Compound & Symmetry & Functional & Entropy of lattice vibrations at 50 K [J/(mol K)] & Entropy of lattice vibrations at 100 K [J/(mol K)] & Entropy of lattice vibrations at 200 K [J/(mol K)] & Entropy of lattice vibrations at 298 K [J/(mol K)] & Entropy of lattice vibrations at 600 K [J/(mol K)] & Entropy of lattice vibrations at 1000 K [J/(mol K)] & lab value \\
\hline
InZr2(PO4)3 & R-3c & r2SCAN meta-GGA & 49 & 121 & 254 & 362 & 607 & 815 & - \\
FeU₂S₅ & C2/c, no. 15 & r2SCAN meta-GGA & 28.8 & 86.4 & 187.2 & 258.4 & 392.0 & 492.8 & - \\
ZnCoSi₂O₆ & C2/c, no. 15 & r²SCAN+U & 9 & 37 & 103 & 162 & 299 & 416 & - \\
In₄S₃ & Pnnm, no. 58 & r²SCAN+rVV10 & 52.5 & 118.3 & 214.9 & 279.3 & 397.6 & 485.8 & - \\
Na₃Ca₂WO₆ & C2/m, no. 12 & r²SCAN+U & 12 & 54 & 158 & 247 & 433 & 581 & - \\
C₁₂H₁₆MgO₈ & P2₁/c, no. 14 & r²SCAN+rVV10 & 33 & 107 & 255 & 381 & 703 & 1036 & - \\
YMg₂Cr₃S₈ & R-3m, no. 166 & r2SCAN meta-GGA & 21 & 85 & 234 & 350 & 580 & 753 & - \\
Ba₃Ir₂O₉ & R-3c, no. 167 & r2SCAN meta-GGA & 42 & 116 & 248 & 350 & 566 & 736 & - \\
PdAl₂ & Fm-3m, no. 225 & r2SCAN meta-GGA & 6.3 & 24.0 & 59.4 & 85.2 & 135.0 & 172.8 & - \\
La₂MnN₃ & Immm, no. 71 & r2SCAN meta-GGA & 9.6 & 38.4 & 97.8 & 144.6 & 240.0 & 313.8 & - \\
BaLaSi₄N₇ & P6₃mc, no. 186 & r2SCAN meta-GGA & 14 & 52 & 131 & 205 & 380 & 532 & - \\
Ca₄SbPO & I4mm, no. 107 & r2SCAN meta-GGA & 19.6 & 69.3 & 156.1 & 217.0 & 333.2 & 421.4 & - \\
CdAlSbSe & R3m, no. 160 & r²SCAN+rVV10 & 26.8 & 62.4 & 115.2 & 151.2 & 218.4 & 268.8 & - \\
Ag2CdO4 & I41/a & r2SCAN meta-GGA & 13.3 & 45.5 & 107.1 & 158.2 & 265.3 & 351.4 & - \\
Cd₃Te₂S & P3m1, no. 156 & r²SCAN+rVV10 & 57.0 & 121.2 & 209.4 & 265.8 & 368.4 & 444.6 & - \\
SrGe₂F₆ & C2/c, no. 15 & r2SCAN meta-GGA & 47.7 & 111.6 & 214.2 & 288.0 & 434.7 & 546.3 & - \\
Tl₂Sc₂TeS₆ & C2/m, no. 12 & r²SCAN+rVV10 & 68 & 154 & 296 & 395 & 580 & 718 & - \\
warwickite MgGaO(BO₃) & - & r2SCAN meta-GGA & 2.8 & 16.1 & 56.0 & 95.9 & 189.0 & 270.2 & - \\
BaAl₂P₂ & P2₁/c, no. 14 & r2SCAN meta-GGA & 15.5 & 45.5 & 100.5 & 142.5 & 224.0 & 286.5 & - \\
C₇H₇ClCoN₂O₄ & C2/c, no. 15 & r²SCAN+rVV10 & 26 & 84 & 180 & 264 & 471 & 678 & - \\
PdSnS & Pca21 & r2SCAN meta-GGA & 8.4 & 30.0 & 68.1 & 94.8 & 144.9 & 182.7 & - \\
cryolite (sodium hexafluoroaluminate) (Na3AlF6) & - & r2SCAN meta-GGA & 16 & 60 & 155 & 232 & 389 & 513 & standard entropy = 238 J/(mol K) (monoclinic, 298.15 K) \\
Mn₄P₆ON₁₂ & I-43m, no. 217 & r2SCAN meta-GGA & 12 & 60 & 184 & 301 & 593 & 856 & - \\
CaPtAs & I41md & r2SCAN meta-GGA & 17.4 & 46.5 & 89.7 & 117.6 & 168.9 & 206.7 & - \\
iron aluminate (FeAl₂O₄) & I4₁/amd, no. 141 & r²SCAN+U & 2.8 & 15.4 & 53.9 & 95.2 & 193.9 & 277.9 & FeAl2O4 (Fd-3m): standard entropy = 113.9 J/(mol K) (polycrystal, 298.15 K, adiabatic calorimetry) \\
BaPd2S4 & P21/m & r2SCAN meta-GGA & 28.0 & 77.0 & 160.3 & 219.8 & 335.3 & 423.5 & - \\
CuRuF₇ & Imma, no. 74 & r2SCAN meta-GGA & 31.5 & 80.1 & 166.5 & 234.0 & 373.5 & 484.2 & - \\
TiMnPtAl & F-43m, no. 216 & r2SCAN meta-GGA & 5.2 & 23.6 & 66.4 & 99.6 & 165.2 & 215.2 & - \\
FeCrIrO₆ & P-31c, no. 163 & r²SCAN+U & 7.2 & 32.4 & 96.3 & 154.8 & 288.0 & 396.9 & - \\
MnCrVSe4 & Cm & r2SCAN meta-GGA & 22.4 & 80.5 & 175.7 & 240.1 & 358.4 & 447.3 & - \\
orthorhombic lithium copper vanadate (LiCuVO4) & - & r2SCAN meta-GGA & 5.6 & 26.6 & 79.8 & 126.7 & 230.3 & 314.3 & - \\
In4AsP3 & P-43m & r²SCAN+rVV10 & 39.2 & 99.2 & 196.8 & 267.2 & 400.0 & 500.0 & - \\